* ZrCuGa (space group P-6m2): DFT (r2SCAN) density 7.57 g/cm³, energy above competing phases 13 meV/atom, cohesive energy 4.64 eV/atom, states at Fermi level 0.50 per eV per atom
* Cu1 I2 O2 Tl4 (space group Ibam): DFT (r2SCAN) largest atomic moment 0.56 μB, magnetisation 0.00 T, lead of parallel spins over the best other order -19 meV per magnetic atom
* ZrPtGe (space group F-43m), -3% uniaxial strain along [110], other dimensions held: mBJ calculated smallest direct gap 1.818 eV
* cubic calcium difluoride: DFT-PBEsol lowest optical phonon at the zone centre (negative if imaginary) 254.0 cm⁻¹, mean lattice thermal conductivity at 300 K 9.668 W/(m K), mean lattice thermal conductivity at 300 K with a single isotope of each element 9.715 W/(m K); vs lab value: thermal conductivity = 9.7 W/(m K) (295 K, two-strip method)
* Cu1 In1 Pd2 (space group I4/mmm): DFT-PBEsol net moment 0.00 μB/atom
* I1 Lu1 S1 (space group R-3m): DFT-PBE volume 33.2 Å³/atom
* Al8 Ca1 Re4 (space group I4/mmm): DFT (r2SCAN) density 7.84 g/cm³, energy above competing phases 40 meV/atom, cohesive energy 5.02 eV/atom, states at Fermi level 0.42 per eV per atom
* 4H-SiC:Al ([Al] = 10^19.9 cm⁻³, growth temperature 2000 °C, anion share 1): HSE06 defect energies in mass action log10 of the holes per cm³ 18.78, supersaturation -0.148 eV
* hcp yttrium: DFT-PBEsol elastic constant C44 26.92 GPa, Poisson's ratio (Hill average) 0.236, longitudinal speed of sound in a polycrystal 4.076 km/s, transverse speed of sound in a polycrystal 2.394 km/s, elastic Debye temperature 251.1 K; vs lab value: C44 = 24.31 GPa (hcp, single crystal, 300 K, adiabatic), Poisson's ratio = 0.243 (298 K), longitudinal speed of sound = 4.38 km/s, transverse speed of sound = 2420 m/s (α), Debye temperature = 268 K (calorimetric, low-temperature specific heat)
* Al4 Co3 Ni1 (space group Im-3m): DFT-PBE net moment 0.00 μB/atom
* Ge1 Si3 (space group Fmm2), uniaxial [100] strain of +2%: RPBE energy relative to the unstrained cell 4.037 meV/atom, uniaxial stress, positive in tension 2.814 GPa
* Ag1 Co2 Ta1 (space group P4/mmm): DFT-PBEsol bulk modulus 232 GPa